{"formula": "olivine-type CaMnGeO4", "xc": "r²SCAN+U", "bulk modulus [GPa]": 104}
{"formula": "C18H22Br4Hg2S2", "sg": "P-1, no. 2", "xc": "r²SCAN+rVV10", "bulk modulus [GPa]": 14}
{"formula": "LaRhPdIn", "sg": "P-6m2, no. 187", "xc": "r²SCAN", "bulk modulus [GPa]": 85}
{"formula": "Y2Sc", "sg": "C2/m, no. 12", "xc": "r²SCAN", "bulk modulus [GPa]": 45}
{"formula": "YMgPd2", "sg": "Fm-3m", "xc": "r²SCAN", "bulk modulus [GPa]": 96}
{"formula": "LuPdCuSn", "sg": "F-43m", "xc": "GGA-PBEsol", "bulk modulus [GPa]": 120}
{"formula": "Nb5Si2As", "sg": "I4/mcm", "xc": "r²SCAN", "bulk modulus [GPa]": 201}
{"formula": "ZrCr2Al5", "sg": "I4/mmm, no. 139", "xc": "r²SCAN", "bulk modulus [GPa]": 107}
{"formula": "scandium aluminate", "sg": "Pm-3m, no. 221", "xc": "MACE-MPA-0 (machine-learned potential)", "bulk modulus [GPa]": 216, "expt.": "ScAlO3 (orthorhombic perovskite, Pnma): bulk modulus 232 GPa (298 K)"}
{"formula": "Sr2BiIn3O8", "sg": "R3m, no. 160", "xc": "r²SCAN", "bulk modulus [GPa]": 98}
{"formula": "MnFe3Al", "sg": "P2_1/c, no. 14", "xc": "r²SCAN", "bulk modulus [GPa]": 123}
{"formula": "Ca2ZnSn2O7", "sg": "Cmc2_1, no. 36", "xc": "r²SCAN+rVV10", "bulk modulus [GPa]": 146}
{"formula": "RuAl3", "sg": "P4_2/mnm, no. 136", "xc": "r²SCAN", "bulk modulus [GPa]": 123}
{"formula": "Ti4CuAu3", "sg": "P4mm, no. 99", "xc": "r²SCAN", "bulk modulus [GPa]": 154}
{"formula": "Ag2ZnSiO4", "sg": "Pc, no. 7", "xc": "r²SCAN+rVV10", "bulk modulus [GPa]": 115}
{"formula": "PbAg2SiSTe3", "sg": "Cm, no. 8", "xc": "MACE-MPA-0 (machine-learned potential)", "bulk modulus [GPa]": 26}
{"formula": "Zr6MnTe2", "sg": "P-62m", "xc": "r²SCAN", "bulk modulus [GPa]": 109}
{"formula": "aluminum diboride", "sg": "P6/mmm, no. 191", "xc": "MACE-MPA-0 (machine-learned potential)", "bulk modulus [GPa]": 246, "expt.": "bulk modulus 170 GPa"}
{"formula": "Ca2CoNiIn4", "sg": "Amm2", "xc": "GGA-PBEsol", "bulk modulus [GPa]": 66}
{"formula": "C40 tungsten disilicide", "xc": "r²SCAN", "bulk modulus [GPa]": 238, "expt.": "WSi2 (I4/mmm): bulk modulus 222 GPa"}
{"formula": "BaMg3Ir", "sg": "Pm-3m, no. 221", "xc": "r²SCAN", "bulk modulus [GPa]": 49}
{"formula": "TiV2Si6", "sg": "C222, no. 21", "xc": "GGA-PBEsol", "bulk modulus [GPa]": 176}
{"formula": "ZnB2O4", "sg": "C2/c", "xc": "r²SCAN", "bulk modulus [GPa]": 136}
{"formula": "V5MoAl2", "sg": "P-4m2, no. 115", "xc": "r²SCAN", "bulk modulus [GPa]": 178}
{"formula": "Bi4TiS8", "sg": "F-43m", "xc": "r²SCAN", "bulk modulus [GPa]": 37}
{"formula": "Ti2NbGa", "sg": "Cmcm, no. 63", "xc": "r²SCAN", "bulk modulus [GPa]": 139}
{"formula": "Li8Ti12B32F", "sg": "R-3m, no. 166", "xc": "r²SCAN", "bulk modulus [GPa]": 119}
{"formula": "MgS", "sg": "P42/mnm", "xc": "r²SCAN", "bulk modulus [GPa]": 55, "expt.": "MgS (Fm-3m): bulk modulus 78.9 GPa (powder, high-pressure equation of state)"}
{"formula": "Sc4AlN5", "sg": "I4/m", "xc": "PET-OMAD-S (machine-learned potential)", "bulk modulus [GPa]": 209}
{"formula": "Ca2CuZn6", "sg": "P-3m1, no. 164", "xc": "r²SCAN", "bulk modulus [GPa]": 63}
{"formula": "Pd2AgSb", "sg": "Fm-3m", "xc": "HISS", "bulk modulus [GPa]": 135}
{"formula": "Hg3Tl3S", "sg": "P2_1/m, no. 11", "xc": "r²SCAN", "bulk modulus [GPa]": 23}